RhIn3 (P42/mnm), electrons by r2SCAN + SOC (remark: The undoped crystal's own electrons and holes change the coefficient by 10 μV/K or more up to 10²¹ per cm³ at 300 K, up to 10²¹ at 600 K and up to 10²¹ at 900 K, and the second set's often at heavier doping and lower temperature too. Those values, of which some even have their sign reversed, hang on the overlap, and on giving electrons and holes the same relaxation time. HSE06 gives these bands no gap) -> S at carrier concentration 1e+18 cm⁻³ and T = 900 K -16 uV/K, S at carrier concentration 1e+19 cm⁻³ and T = 900 K -16 uV/K, S at carrier concentration 1e+20 cm⁻³ and T = 900 K -16 uV/K, S at carrier concentration 1e+21 cm⁻³ and T = 900 K -20 uV/K
tetragonal CrAu4 (I4/m) by DFT (r2SCAN) -> elastic constant C16 -15.9 GPa
triclinic Na3P3O9·6H2O (P-1) by r2SCAN + SOC -> valence-band spin splitting Δv 0.00 meV, α (VB spin splitting) 0.00 eV Å, conduction-band spin splitting 0.00 meV, spin-splitting coefficient αCB 0.00 eV Å
tetragonal Sr2Ca2P2O (I4/mmm), holes in the valence band by r2SCAN + SOC -> S at carrier concentration 1e+18 cm⁻³ and T = 300 K 566 uV/K, S at carrier concentration 1e+19 cm⁻³ and T = 300 K 370 uV/K, S at carrier concentration 1e+20 cm⁻³ and T = 300 K 193 uV/K, S at carrier concentration 1e+21 cm⁻³ and T = 300 K 54 uV/K
monoclinic Rb3Pa2UAs6 (C2/m) by r2SCAN+rVV10 shifted to the HSE06 gap -> refractive index in the long-wavelength limit 3.11, ε∞ 9.66, optical constant n at 589 nm 3.65, double refraction at long wavelengths 0.759, optical anisotropy Δn (589 nm) 1.034, direct optical absorption onset E_onset at 1 μm⁻¹ 1.53 eV
stannite Cu2HgGeTe4 (I-42m) by hybrid DFT (HSE06) -> computed minimum direct band gap 0.37 eV, computed Eg^SOC 0.12 eV
trigonal Rb2TbYO4 (P-3m1), H interstitial (H_i) by r2SCAN with HSE06 band edges (remark: 4f levels left out) -> transition level ε(+1/-1) measured from the VBM 3.57 eV, transition level ε(+1/-1) measured down from the CBM 1.74 eV
monoclinic LiCaAlN2 (P2_1/c), pH: 7 by a Pourbaix diagram (r2SCAN, with tabulated energies of ions and oxides) -> Pourbaix decomposition energy at pH 7 and 1.23 V 3.26 eV/atom, proportion of atoms other than O and H forming aqueous or gaseous species at 1.23 V and pH 7 80 %
monoclinic Li3Cd2RhO6 (C2/m) by hybrid DFT (HSE06) -> computed minimum direct band gap 0.75 eV
trigonal CaTiTeO6 (P-31c) by DFT (r2SCAN) -> 3d orbital population per Ti atom (occupied states) 1.9, mean energy of the filled titanium 3d states measured from the valence band edge -2.65 eV, 5s orbital population per Te atom (occupied states) 0.7, mean energy of the filled tellurium 5s states measured from the valence band edge -8.59 eV, 5p orbital population per Te atom (occupied states) 1.2, mean energy of the filled tellurium 5p states measured from the valence band edge -4.84 eV
trigonal CrFe2 (P-3m1) by DFT (r2SCAN) -> imaginary part of the dielectric constant due to interband transitions at 0.5 eV 42, imaginary part of the dielectric constant due to interband transitions at 0.75 eV 43, imaginary part of the dielectric constant due to interband transitions at 1 eV 48, imaginary part of the dielectric constant due to interband transitions at 1.25 eV 39, imaginary part of the dielectric constant due to interband transitions at 1.5 eV 29, imaginary part of the dielectric constant due to interband transitions at 2 eV 27
Li3Ga2 (R-3m) by DFT (r2SCAN) -> reflectance at 450 nm 52 %, reflectance at 550 nm 48 %, reflectance at 633 nm 43 %, reflectance at 650 nm 42 %
tetragonal Sr2CrHfO6 (I4/m) by r2SCAN+U -> E_above_hull 27 meV per atom, density 6.73 g/cm³, E_form (SOC) -3.175 eV/atom
monoclinic 1T'-WTe2, nanosheet, thickness 1 layer by r2SCAN+rVV10 -> energy of cleavage 0.34 J m-2
awaruite (Ni3Fe), Pt-for-Ni substitution (Pt_Ni), substitution level 1/24 by DFT (r2SCAN) -> mean density of states in a window of roughly ±0.4 eV centred on EF 0.613 states/eV per atom, electron spin polarization in an energy window around EF -56.73 %, total magnetic moment per cell 42.26 μ_B, maximum local spin moment 3.237 μ_B
tetragonal NiAs2O4 (P4_2/mbc) by r2SCAN+U -> ΔHf -1.36 eV/atom
monoclinic KCoSnO4 (P2/m) by r2SCAN+U shifted to the HSE06 gap -> refractive index n for 589 nm light polarised normal to (001) 1.80, a-axis refractive index at 589 nm 1.97, nb(589 nm) 2.03
tetragonal Al2TeSe4 (I4/m), uniaxially strained by -2% along [110] by SOGGA (remark: doubtful: the k-points may have missed a band edge, or a crossing of bands) -> computed minimum direct energy gap 1.773 eV
monoclinic Li2ZrO3 by DFT (r2SCAN) -> computed minimum direct band gap 4.49 eV [expt.: smallest direct gap 5.5 eV (powder, UV-vis diffuse reflectance)]
hexagonal Hf3Ni2Au3 (P-62m) by DFT (r2SCAN) -> optical absorption per unit volume of a small spherical particle in water between 400 and 700 nm 16 μm²/μm³, optical absorption per unit volume of a small spherical particle in water between 700 and 1350 nm 4.4 μm²/μm³
CoPd6Ag (P4/mmm) by DFT (r2SCAN) -> plasma frequency 4.28 eV, root mean square (RMS) electron velocity on the Fermi surface 3.11 ×10⁵ m/s, product of electrical resistivity ρ and carrier mean free path λ 10.8 ×10⁻¹⁶ Ω m², lowest Drude plasma frequency 3.22 eV, ωp,max 4.73 eV, resistivity–mean free path product along the best axis 9.20 ×10⁻¹⁶ Ω m²
hexagonal Gd3CuGeS7 (P6_3) by hybrid DFT (HSE06) -> computed minimum direct band gap 2.88 eV
tetragonal Ba2CaWO6 (I4/m), O vacancy (V_O), Wyck. 4e, frac. coords [0, 0, 0.27] by DD-RSH-CAM (remark: further charges may be stable) -> transition level ε(+2/+1) measured from the VBM 4.53 eV, transition level ε(+2/+1) measured down from the CBM 1.05 eV, transition level ε(+1/0) measured from the VBM 4.86 eV
macedonite (PbTiO3) by r2SCAN+rVV10 -> computed minimum direct band gap 2.61 eV